r2SCAN + spin-orbit coupling run on ε-InSe in P-6m2, electrons finished: S at carrier concentration 1e+18 cm⁻³ and T = 600 K = -318 uV/K, S at carrier concentration 1e+19 cm⁻³ and T = 600 K = -142 uV/K, S at carrier concentration 1e+20 cm⁻³ and T = 600 K = -46 uV/K
r2SCAN shifted to the HSE06 gap run on Gd₂Sn₂O₇ (gadolinium stannate) in Fd3̄m, no. 227 finished: refractive index in the long-wavelength limit = 1.98, high-frequency dielectric constant ε_∞ = 3.92, 589 nm refractive index = 2.01, Abbe number = 40, photon energy hν at the 1 per micron onset of direct absorption = 5.06 eV, theoretical E_onset − E_g = 0.53 eV
RPBE run on cubic CABB (remark: without LO-TO splitting) finished: highest Γ-point phonon frequency = 146 cm⁻¹ [lab value: highest zone-centre phonon 175 cm⁻¹ (single crystal, Raman spectroscopy at 532 nm)]
r²SCAN run on Mn₃SrGe₂ in P6₃/mmc, no. 194 finished: distance between the nearest manganese and germanium atoms = 2.55 angstrom, Mn–Mn nearest-neighbor distance = 2.70 angstrom, distance between the nearest strontium and germanium atoms = 3.26 angstrom